Simulation summary

Formula & Space group & Case & Functional & Volume [A^3/atom] & experimental value \\
\hline
lanthanum ruthenium arsenide (LaRuAs$_2$) & I4/mmm & - & r²SCAN & 22 & - \\
theta-Al$_2$Cu & I4/mcm & -0.75% uniaxial strain along [100] & PBEsol & 14 & unstrained Al2Cu (I4/mcm): volume 14.96 Å³/atom (diffraction) \\
ordered HgS$_{0.5}$Se$_{0.5}$ & I$\bar{4}$2d & - & r2SCAN+D4 & 27 & - \\
gallium tantalum oxide (GaTaO$_2$) & P$\bar{6}$m2 & - & r²SCAN & 13 & - \\
cotunnite-type SrH2 & Pnma & - & r²SCAN & 15 & volume 14.93 Å³/atom (293 K, diffraction) \\
La$_2$Rh$_2$B$_2$CN & P4mm & 1 + 1 superlattice & vdW-DF-cx & 14 & - \\
Ca$_3$Zn$_2$Al$_4$ intermetallic & C2/m & - & r²SCAN & 22 & - \\
arsenopyrite-type RuSbTe & - & - & r2SCAN+rVV10 & 22 & - \\
B1 yttrium(III) nitride & - & - & HISS & 14 & volume 14.65 Å³/atom (diffraction) \\
Cd$_2$FeSbO$_6$ & R3 & - & r²SCAN & 12 & - \\
CaNiSn$_2$ intermetallic & Cmcm & - & r²SCAN & 22 & - \\
Y$_5$PTe$_5$ & C2/m & - & r2SCAN+rVV10 & 30 & - \\